{"formula": "Cs₂PtP₂", "sg": "C2/m, No. 12", "xc": "r2SCAN", "formation enthalpy [eV atom⁻¹]": -0.54}
{"formula": "Sr₂CaNSb", "sg": "P4/mmm, No. 123", "xc": "PBEsol", "Voigt–Reuss–Hill shear modulus [GPa]": 43.71, "Hill-averaged Young's modulus [GPa]": 103.1, "highest Γ-point phonon frequency of the simulation cell [cm^-1]": 276.9, "Poisson's ratio (Voigt–Reuss–Hill average)": 0.179, "longitudinal wave speed cL in a polycrystal [km/s]": 4.954, "transverse sound velocity vt of the polycrystalline aggregate [km/s]": 3.098}
{"formula": "sodium hydride", "sg": "Fm-3m, No. 225", "case": "under biaxial strain of +2% in the (001) plane", "xc": "LDA", "low-frequency dielectric constant": 9.8}
{"formula": "HgPtAs₂", "sg": "R3m, No. 160", "xc": "PW91", "formation enthalpy [eV atom⁻¹]": 0.14}
{"formula": "Ca2PI", "sg": "R-3m", "case": "-0.8% biaxial strain in the (11-20) plane", "xc": "HSE06@PBE", "computed band-gap energy [eV]": 2.37}
{"formula": "Sr₄Al₆O₁₁Te", "sg": "Cm, No. 8", "xc": "r2SCAN", "average volume per atom [Å3/atom]": 18.4}
{"formula": "CsVBr3", "sg": "P63/mmc", "xc": "r²SCAN+U+rVV10", "average volume per atom [Å3/atom]": 31.0, "lab value": "volume = 31.36 Å³/atom (diffraction)"}
{"formula": "LaZrSiH", "sg": "P4/nmm", "xc": "r2SCAN", "mass per unit volume [g/cm3]": 5.43, "decomposition energy (negative if stable) [meV/atom]": 79, "cohesive energy [eV atom⁻¹]": 4.89}
{"formula": "LiBe₂AlO₄", "sg": "P-3m1, No. 164", "xc": "r2SCAN", "net magnetic moment μ [μ_B/atom]": 0.00}
{"formula": "LuZnIn", "sg": "P-62m, No. 189", "xc": "r2SCAN", "mass per unit volume [g/cm3]": 9.35, "cohesive energy [eV atom⁻¹]": 3.19, "total density of states (TDOS) at EF [per eV per atom]": 0.24}
{"formula": "Cs₄Ag₂O", "sg": "I4/mmm, No. 139", "xc": "PBE", "mass per unit volume [g/cm3]": 3.71, "decomposition energy (negative if stable) [meV/atom]": 64, "cohesive energy [eV atom⁻¹]": 1.96}
{"formula": "Ta5NiH4", "sg": "P-4m2", "xc": "r2SCAN", "average volume per atom [Å3/atom]": 11.1}
{"formula": "LaCdSn₂", "sg": "P4/mmm, No. 123", "xc": "r2SCAN", "average volume per atom [Å3/atom]": 27.0}
{"formula": "TeO3", "sg": "R-3c", "xc": "r²SCAN, with polar phonons by Feynman's polaron", "effective mass of the large electron polaron [m₀]": 0.705}
{"formula": "CsAg3HgTe3", "sg": "Cmme", "xc": "r²SCAN+rVV10", "shear modulus [GPa]": 5, "Young's modulus E [GPa]": 14}
{"formula": "SrPtSi", "sg": "P-6m2, No. 187", "xc": "r2SCAN", "computed band-gap energy [eV]": 0.00}